First-principles data

[r²SCAN] cubic In2Au (Fm-3m), +0.8% strain applied along the [111] axis: minimum optical phonon frequency ω_min at the Γ point (imaginary modes negative) = 113.9 cm⁻¹
[r2SCAN + spin-orbit coupling] NaCl-type TbN, mobile holes (h⁺) (remark: The undoped crystal's own electrons and holes change the coefficient by 10 μV/K or more up to 10¹⁹ per cm³ at 600 K and up to 10²⁰ at 900 K, and the second set's often at heavier doping and lower temperature too. Those values, of which some even have their sign reversed, hang on the gap, and on giving electrons and holes the same relaxation time. r2SCAN usually makes a gap too narrow. In the DFT code and without spin-orbit coupling, HSE06 gives these bands a gap of 0.79 eV): largest ratio of power factor to scattering time at 300 K with a thermopower of at least 100 μV/K in magnitude = 8.7 ×10¹⁰ W/(m K² s)
[PBEsol] rhombohedral Sn2Si7C (R3m), (0001)-plane biaxial strain: +1.5%: volume per atom = 20.9 A^3/atom
[HSE06 + spin-orbit coupling] NaCu3Te2 (R-3m), holes: Seebeck coefficient S at T = 300 K and doping concentration 1e+18 cm⁻³ = 395 μV K⁻¹, Seebeck coefficient S at T = 300 K and doping concentration 1e+19 cm⁻³ = 209 μV K⁻¹, Seebeck coefficient S at T = 300 K and doping concentration 1e+20 cm⁻³ = 75 μV K⁻¹, Seebeck coefficient S at T = 300 K and doping concentration 1e+21 cm⁻³ = 40 μV K⁻¹
[r²SCAN] orthorhombic GaS (Pnnm): minimum optical phonon frequency ω_min at the Γ point (imaginary modes negative) = 67.61 cm⁻¹, average ε∞ = 6.339, n∞ (orientational average) = 2.518; vs measured: GaS (P63/mmc): refractive index 2.715 (at 633 nm); GaS (hexagonal, P63/mmc): electronic permittivity 6.7 (in the basal plane)
[HSE06] orthorhombic Pb3SeTe2 (Immm), (001)-plane biaxial strain: +2%: lattice parameter a = 4.610 Å, unit-cell edge length b = 6.549 Å, length of lattice vector c = 13.40 Å, density = 7.844 g cm⁻³, mean nearest-neighbour (NN) spacing = 3.179 Å, d_min(Se–first shell) = 3.114 Å
[r²SCAN] tetragonal Bi2Ni4Ti3Sb2 (I-42m) (remark: signs depend on the cell's orientation): Pockels tensor component r41 (electronic part) = 0.91 pm/V, Pockels tensor component r63 (electronic part) = 0.92 pm/V
[r2SCAN+rVV10] Sn3As2S6 (P-3): electron effective mass m* = 0.53 mₑ
[r²SCAN] rhombohedral TaCaN2 (R-3m): magnetic moment = 0.00 μB per atom
[MACE-MPA-0 (machine-learned potential)] trigonal ZrSrTeO6 (P312) (remark: without LO-TO splitting): top zone-centre optical mode = 654 cm⁻¹
[PBEsol] cubic NiV6Ge (Pm-3): density = 7.17 g cm⁻³, energy above the convex hull of competing phases = 37 meV per atom, density of states at the Fermi level = 1.78 per eV per atom
[r²SCAN] orthorhombic Sc3Ge2S (Immm): Ge-site Vzz = 8.33 ×10²¹ V/m², EFG asymmetry parameter η at the Ge site = 0.44, magnitude of CQ(Ge) = 39.5 MHz, highest NQR transition frequency for Ge = 6.47 MHz, S-site Vzz = -0.50 ×10²¹ V/m², EFG asymmetry parameter η at the S site = 0.69
[r²SCAN] monoclinic Au4MgY (C2/m): yttrium 4d occupation number per atom = 2.3, barycentre of the filled part of the Y 4d band referenced to the Fermi energy = -2.96 eV, gold 5d occupation number per atom = 9.7, barycentre of the filled part of the Au 5d band referenced to the Fermi energy = -4.66 eV
[PET-OMAD-S (machine-learned potential)] wurtzite MgS, initialized in the wurtzite phase: E_f = -1.43 eV atom⁻¹; vs measured: MgS (Fm-3m): formation enthalpy -345 kJ/mol, or -1.79 eV/atom (298 K, thermochemical tables)
[r2SCAN with HSE06 band edges] tungsten disilicide/indium phosphide (001) contact (remark: this method failed a lab check: a barrier's change between two contacts on one III–V crystal; this method failed a lab check: a barrier's change between two nitrides or other such compounds on Si or Ge): electron injection barrier = 0.38 eV, hole injection barrier = 0.96 eV
[r²SCAN] hexagonal Al5InSr5 (P-6m2): average Bader volume of Sr = 22.7 Å3, average Bader volume of In = 61.7 Å3, average Bader volume of Al = 29.4 Å3
[r2SCAN+rVV10] tetragonal BiSr2NaO (P4/mmm): ΔE(VB1–VB2) = 0.22 eV
[r²SCAN] orthorhombic Pd5ZrSc2 (Pbam): Sc-site Vzz = -1.12 ×10²¹ V/m², EFG asymmetry parameter η at the Sc site = 0.95, magnitude of CQ(Sc) = 5.95 MHz, highest NQR transition frequency for Sc = 1.15 MHz, Zr-site Vzz = -7.21 ×10²¹ V/m², EFG asymmetry parameter η at the Zr site = 0.57
[r2SCAN+rVV10] a-Se0.44Sb0.3Ge0.26 (remark: a learned potential made the glass; its conductivities tend to be high): κ_min (Cahill-Pohl, 300 K) = 0.32 W m-1 K-1, Cahill-Pohl minimum thermal conductivity at high temperature = 0.32 W m-1 K-1, longitudinal sound velocity vl = 2.60 km s⁻¹, transverse sound velocity = 1.43 km s⁻¹
[r2SCAN+rVV10] monoclinic Sn2Se3 (Cc) (remark: without LO-TO splitting): top zone-centre optical mode = 245 cm⁻¹
[r²SCAN] tetragonal AgPt9Hf2 (P4/mmm): Hf 5d contribution to N(EF) in states per eV per Hf atom = 0.24, Pt 5d contribution to N(EF) in states per eV per Pt atom = 0.73, Ag 4d contribution to N(EF) in states per eV per Ag atom = 0.18
[SCAN+rVV10] monoclinic Ta2VScO8 (P2): largest single-site spin moment (m_max) = 1.823 μ_B
[r2SCAN+rVV10] trigonal Y3SeBr4Cl3 (P3m1): Y-site Vzz = 2.39 ×10²¹ V/m², EFG asymmetry parameter η at the Y site = 0.17, Se-site Vzz = 0.89 ×10²¹ V/m², EFG asymmetry parameter η at the Se site = 0.00, Cl-site Vzz = -5.18 ×10²¹ V/m², EFG asymmetry parameter η at the Cl site = 0.51
[rSCAN] cubic Pb2Rh (Fm-3m): density of states within about 0.2 eV of the Fermi energy = 0.490 states/eV per atom, ⟨vF⟩ = 7.664 10⁵ m/s